Calculated properties

formula, symmetry, case, method, remark, result, experimental value
pseudowollastonite-type BaGeO3, C2/c, "Cl on O's site, site 8f at 0.22 0.41 0.39", HSE06 hybrid DFT, -, transition level (+/-) above Ev 3.35 eV; transition level (+/-) below Ec 2.07 eV, -
C20H10Br2O5, Cc, -, r2SCAN+rVV10, -, V/N 11.2 Å3/atom, -
Mg2In2Se5, P-3m1, "N at the Se position (N_Se), Wyckoff position 2d (1/3, 2/3, 0.82), most favorable growth conditions for the defect", r2SCAN+rVV10 with HSE06 band edges, further charges may be stable, formation energy at the VBM for charge state +1 2.99 eV; formation energy at the VBM for charge state 0 2.71 eV; formation energy at the VBM for charge state -1 3.03 eV, -
Ti6P2N, C2/m, -, r2SCAN meta-GGA, -, V/N 13.8 Å3/atom, -
RbLaSi(CN2)4, I-4, -, "r2SCAN, static, by perturbation theory", -, static SHG d_max (parallel polarizations) 0.65 pm/V; powder-averaged static SHG coefficient 0.48 pm/V, -
BaBi2O6, P-31m, -, DFT (PBEsol), -, arithmetic mean of the Voigt and Reuss shear moduli 30.72 GPa; polycrystalline Young's modulus (Hill) 81.08 GPa; c11 153.9 GPa; c12 83.91 GPa; c13 44.62 GPa; c33 79.61 GPa, -
GaSnSe3, Cmc21, -, r2SCAN+rVV10, -, visible transmittance T_vis at a film thickness of 10 nm 48 %; hyperbolic spectral bandwidth Δ(ħω) 0.37 eV; average interband contribution to Im(ε) in the 800–2500 nm range 2.5, -
wurtzite ZnO, P63mc, Li on Zn's site next to Mg on Zn's site, HSE06 hybrid DFT, -, defect magnetic moment μ in the q = 0 state 1 Bohr magnetons; defect magnetic moment μ in the q = -1 state 0 Bohr magnetons, -
Zn3MnS4, Pmn21, -, r2SCAN shifted to the HSE06 gap, -, na(589 nm) 2.37; refractive index n along [010] at λ = 589 nm 2.36; real part of the refractive index for E ∥ c at 589 nm 2.33, -
Tl2InUTe4, P2/m, -, r2SCAN+rVV10, -, partial DOS of Te 5s states at EF per eV and Te atom 0.006; partial DOS of Te 5p states at EF per eV and Te atom 0.12, -
Sr5Ca3Mn5Ti3O24, P1, -, r2SCAN+U, -, energy above hull (E_hull) 31 meV atom⁻¹; density 5.09 g/cm^3, -
CrPt2, Immm, -, HSE06 hybrid DFT, not the ground state; doubtful, lowest Γ-point phonon frequency excluding acoustic modes (imaginary reported as negative) 112.2 1/cm, -
Pd6AgZn, P4/mmm, -, r2SCAN meta-GGA, -, electric field gradient Vzz at Ag 0.34 ×10²¹ V/m²; EFG asymmetry (Ag) 0.00; electric field gradient Vzz at Zn -0.47 ×10²¹ V/m²; EFG asymmetry (Zn) 0.00; magnitude of the Zn quadrupole coupling constant 1.38 MHz; highest nuclear quadrupole resonance frequency of zinc 0.413 MHz, -
UCu2P2, P-3m1, biaxially strained by +1.5% in the (10-10) plane, HSE06 hybrid DFT, -, density of states within about 0.2 eV of the Fermi energy 0.022 states/eV per atom; spin polarization near the Fermi level 99.29 %; max. atomic spin moment ms 1.856 Bohr magnetons, unstrained UCu2P2 (P-3m1): ordered moment = 2 μB (for U)
SrAuScS3, Pnma, -, r2SCAN meta-GGA, -, V/N 21.7 Å3/atom, -
C6H10Cl6O2, P21/c, -, r2SCAN+rVV10, -, me* (DOS) 6.7 m0; 300 K effective density of conduction-band states NC 4.4e+20 cm⁻³; energy separation to the next conduction band 0.00 eV; hole eff. mass 22 m0; mdh* 15 m0; valence-band effective DOS at room temperature 1.5e+21 cm⁻³, -